| Element | Ionization energy (eV) |
|---|---|
| gallium | 6.00 |
| phosphorus | 10.49 |
| fluorine | 17.42 |
| Cm | 5.99 |